First-principles data

formula, symmetry, theory, remark, result, experimental value
Sr3Mg2Cu2P4, P-3m1, HSE06, -, electronic permittivity 8.10; refractive index 2.85; birefringence 0.213; reflectance below the gap 0.230; electronic polarisability 40.2 Å³ per formula unit, -
MgFeCrO4, P4_122, HSE06, -, electronic permittivity 4.19; refractive index 2.05; birefringence 0.001; reflectance below the gap 0.118; electronic polarisability 9.13 Å³ per formula unit, -
CaV2O4, P2_1/m, r2SCAN+U and HSE06, -, electronic permittivity 4.17; ionic permittivity 7.57; refractive index 2.04; birefringence 0.342; reflectance below the gap 0.117; electronic polarisability 10.3 Å³ per formula unit, -
ScZrTaO6, P4_2nm, HSE06, -, electronic permittivity 4.40; refractive index 2.10; birefringence 0.111; reflectance below the gap 0.126; electronic polarisability 13.9 Å³ per formula unit, -
GdTiMoO6, P212121, "HSE06, on the structure from r2SCAN+U", -, electronic permittivity 5.70, -
Cu4TiTe4, I-42m, r2SCAN, -, electronic permittivity 11.9; ionic permittivity 0.81; refractive index 3.44; birefringence 0.055; reflectance below the gap 0.302; electronic polarisability 40.0 Å³ per formula unit, -
RbAlF4, P4/mbm, HSE06, -, electronic permittivity 1.99; refractive index 1.41; birefringence 0.012; reflectance below the gap 0.029; electronic polarisability 4.88 Å³ per formula unit, -
WMoTe4, Cmm2, HSE06, -, electronic permittivity 13.7; refractive index 3.71; birefringence 1.484; reflectance below the gap 0.331; electronic polarisability 30.5 Å³ per formula unit, -
Bi2O2(C4O4), C2/m, HSE06, -, electronic permittivity 4.19; refractive index 2.05; birefringence 0.319; reflectance below the gap 0.118; electronic polarisability 20.0 Å³ per formula unit, -
TiGeVO6, P4_2nm, HSE06, -, electronic permittivity 5.71; refractive index 2.39; birefringence 0.129; reflectance below the gap 0.168; electronic polarisability 13.0 Å³ per formula unit, -
KLaSiS4, P2_1/m, r2SCAN and r2SCAN+rVV10, has imaginary modes, electronic permittivity 4.42; refractive index 2.10; birefringence 0.251; reflectance below the gap 0.126; electronic polarisability 22.5 Å³ per formula unit; highest polar longitudinal frequency 596 cm-1, -
K3NbO(HF2)F5, C2/c, HSE06, -, electronic permittivity 2.01; refractive index 1.42; birefringence 0.048; reflectance below the gap 0.030; electronic polarisability 12.5 Å³ per formula unit, -
KFeF4, Cmcm, HSE06, -, electronic permittivity 2.19; refractive index 1.48; birefringence 0.019; reflectance below the gap 0.037; electronic polarisability 6.20 Å³ per formula unit, -
Ga4Al2O9, P-3c1, HSE06, -, electronic permittivity 3.56; refractive index 1.89; birefringence 0.022; reflectance below the gap 0.094; electronic polarisability 15.3 Å³ per formula unit, -
SrCa3Mn2O8, P4mm, HSE06, -, electronic permittivity 4.95; refractive index 2.22; birefringence 0.046; reflectance below the gap 0.144; electronic polarisability 22.5 Å³ per formula unit, -
BiCoO(PO4), P2_1/c, HSE06, -, electronic permittivity 3.69; refractive index 1.92; birefringence 0.058; reflectance below the gap 0.099; electronic polarisability 11.6 Å³ per formula unit, -
Sm3GaO6, Cmc2_1, r2SCAN, -, electronic permittivity 3.97; ionic permittivity 9.90; refractive index 1.99; birefringence 0.034; reflectance below the gap 0.110; electronic polarisability 16.9 Å³ per formula unit, -
Sr2YWO6, P21/c, HSE06, -, electronic permittivity 4.43; refractive index 2.11; birefringence 0.064; reflectance below the gap 0.127; electronic polarisability 17.8 Å³ per formula unit, -
CsCl-type MgO, -, HSE06, -, electronic permittivity 3.36; refractive index 1.83; birefringence 0.000; reflectance below the gap 0.087; electronic polarisability 1.90 Å³ per formula unit, "MgO (Fm-3m): electronic permittivity 2.95 (table mostly at 300 K), refractive index 1.74 (at 589 nm)"
Lu2TiO5, Cmcm, r2SCAN, has imaginary modes, electronic permittivity 4.18; refractive index 2.04; birefringence 0.067; reflectance below the gap 0.118; electronic polarisability 13.6 Å³ per formula unit; highest polar longitudinal frequency 813 cm-1, -
Sr3Fe3TaSi2O14, P321, r2SCAN+U and HSE06, -, electronic permittivity 3.49; ionic permittivity 16.5; refractive index 1.87; birefringence 0.078; reflectance below the gap 0.092; electronic polarisability 33.5 Å³ per formula unit, -
KF, Fm-3m, PBE0, -, electronic permittivity 1.87, electronic permittivity 1.85
Cu2O(PO4), Pnnm, HSE06, -, electronic permittivity 5.85; refractive index 2.42; birefringence 0.707; reflectance below the gap 0.172; electronic polarisability 14.2 Å³ per formula unit, -
Sm2Sn2O7, Fd-3m, r2SCAN, -, electronic permittivity 4.11; ionic permittivity 13.3; refractive index 2.03; birefringence 0.000; reflectance below the gap 0.115; electronic polarisability 17.7 Å³ per formula unit, -